Computed values

cubic Ga5Nd3O12 [Ia-3d, #230]
functional: r2SCAN shifted to the HSE06 gap
remark: 4f levels left out
refractive index n (λ → ∞): 1.92
ε_∞: 3.68
optical constant n at 589 nm: 1.95
ν_d: 45
E_onset (direct absorption, α = 1/μm): 4.98 eV
calculated excess of the optical onset over the energy gap: 0.01 eV
experimental value: refractive index = 1.985 (powder, at 589 nm, grain immersion), electronic permittivity = 3.72 (garnet)

trigonal Mo4Sc3LuC8 [P-3m1, #164]
functional: isotropic Eliashberg theory in PBEsol
superconducting T_c within the isotropic approximation to Eliashberg theory: 28.6 K

InAlAsSb [Pmmn]
functional: PET-OMAD-S (machine-learned potential)
remark: doubtful: it relaxed to a cell whose proportions differ from the given one's by over 8%
formation energy from the elements: 0.01 eV per atom

monoclinic FeMnSi2O6 [C2/c, #15]
functional: r2SCAN+U
remark: without LO-TO splitting
ω_max(Γ): 1035 cm⁻¹

monoclinic C7H5ClO3 [P2_1/c, #14]
functional: r2SCAN+rVV10 shifted to the HSE06 gap
E_onset (direct absorption, α = 1/μm): 3.68 eV
calculated excess of the optical onset over the energy gap: 0.06 eV
E_onset (direct absorption, α = 10/μm): 3.71 eV
direct absorption coefficient at 589 nm: 0.00 per μm
ideal solar conversion efficiency of a 0.5 micron thick PV cell without phonon-assisted absorption: 0.6 %

triclinic CrLi4SbPo2O12 [P1, #1]
functional: r2SCAN shifted to the HSE06 gap
calculated excess of the optical onset over the energy gap: 0.18 eV
E_onset (direct absorption, α = 10/μm): 1.18 eV
direct absorption coefficient at 589 nm: 16 per μm
ideal solar conversion efficiency of a 0.5 micron thick PV cell without phonon-assisted absorption: 19.0 %

GaN, defect pair of a B-for-Ga substitution and a vacant Ga site
functional: DFT-HSE06
remark: B_Ga–v_Ga can rearrange into a lower defect
charge-state transition level (2-/3-) referenced to the VBM: 2.30 eV
charge-state transition level (2-/3-) under the CBM: 0.90 eV

monoclinic ordered Sn0.5Ge0.5S0.5Te0.5 [Pm, #6], +1.5% axial strain in the [010] direction
functional: DFT-PBEsol
effective mass of electrons: 0.28 m0

tetragonal MnV2B2 [P4/mbm, #127]
functional: DFT-r2SCAN
ħω_p (intraband, unscreened): 3.84 eV
lowest principal unscreened plasma frequency: 3.75 eV
energy of the lowest plasmon mode: 12.90 eV
solar-weighted absorptance of an optically thick sample: 40 %
luminous transmittance T_lum for a 10 nm thin film: 17 %
hyperbolic bandwidth: 0.00 eV

HfZr2Ga2 [P4/mbm]
functional: DFT-r2SCAN
cell volume per atom: 19.7 Å3/atom

monoclinic In2ZnTeS3 [P2/m, #10], temp. 600 K
functional: r2SCAN+rVV10
median mean free path of heat-carrying phonons: 32 nm
v_median of heat-carrying phonons: 1.8 km/s
median heat-carrier lifetime: 17 ps

SrPt2InSn [P4/nmm]
functional: DFT-r2SCAN
density of states at the Fermi level with spin-orbit coupling: 0.53 per eV per atom

monoclinic GaHCl2 [C2/c, #15]
functional: r2SCAN+rVV10
G: 4.6 GPa
E: 11.8 GPa
Poisson's ratio σ: 0.29
crystal density: 2.71 g/cm³
hydrostatic bulk modulus: 9.1 GPa
A^U: 1.9

Ba2TlTaO6 [Fm-3m]
functional: DFT-PBEsol
lowest ω_opt(Γ) (< 0 if imaginary): -115.1 cm⁻¹

rhombohedral Ni2MgSbO6 [R3, #146]
functional: r2SCAN+U
formation energy from the elements: -1.70 eV per atom

hexagonal ordered Sc2In0.5Ga0.5N [P-6m2, #187], neutral vacant In site, 32-atom cell, μ_i = μ_i(pure element)
functional: DFT-PBEsol
remark: doubtful
defect formation enthalpy ΔH_f: 2.07 eV

monoclinic TiCr3Ag3S8 [Cm, #8]
functional: DFT-r2SCAN
calculated smallest valence-to-conduction band separation at the same k-point: 0.92 eV

rhombohedral ZnNdPO [R-3m, #166], p-type conduction
functional: DFT-HSE06
thermoelectric power at 300 K and a carrier density of 1e+18 cm⁻³: 522 uV/K
thermoelectric power at 300 K and a carrier density of 1e+19 cm⁻³: 326 uV/K
thermoelectric power at 300 K and a carrier density of 1e+20 cm⁻³: 141 uV/K
thermoelectric power at 300 K and a carrier density of 1e+21 cm⁻³: 22 uV/K

orthorhombic PuSr2CsO5 [Immm, #71]
functional: r2SCAN+U
net spin moment: 0.00 μB/atom

orthorhombic Hg2GeO4 [Fddd, #70], temp. 600 K
functional: r2SCAN+rVV10
lattice thermal conductivity along the a axis within a single 100 nm grain: 1.2 W m-1 K-1
single-grain lattice thermal conductivity κ_l (b axis, 100 nm grain): 0.71 W m-1 K-1
grain-interior phonon thermal conductivity parallel to c at 100 nm grain size: 2.3 W m-1 K-1

monoclinic V4CSe5 [C2/m, #12]
functional: DFT-r2SCAN
stiffness coefficient c44: 43.9 GPa
stiffness coefficient c55: 27.2 GPa
stiffness coefficient c66: 32.7 GPa
stiffness coefficient c15: -6.0 GPa
stiffness coefficient c25: -7.6 GPa
stiffness coefficient c35: -15.7 GPa

orthorhombic Ni3Tb2Si5 [Ibam, #72]
functional: DFT-r2SCAN
Tb 5d PDOS at E_F (states/eV/Tb atom): 0.28
Ni 3d PDOS at E_F (states/eV/Ni atom): 0.25
Si 3p PDOS at E_F (states/eV/Si atom): 0.16

monoclinic Ga2Cu4Y2La [C2/m, #12]
functional: DFT-r2SCAN
interband contribution to ε_2 at 3 eV: 6.6
interband contribution to ε_2 at 5 eV: 7.3

monoclinic CuPt3La4 [Pm, #6]
functional: DFT-r2SCAN
ħω_p (intraband, unscreened): 3.22 eV
lowest principal unscreened plasma frequency: 2.91 eV
energy of the lowest plasmon mode: 11.60 eV
plasmonic figure of merit −ε′/ε″ at 633 nm: 0.04
solar-weighted absorptance of an optically thick sample: 45 %
luminous transmittance T_lum for a 10 nm thin film: 33 %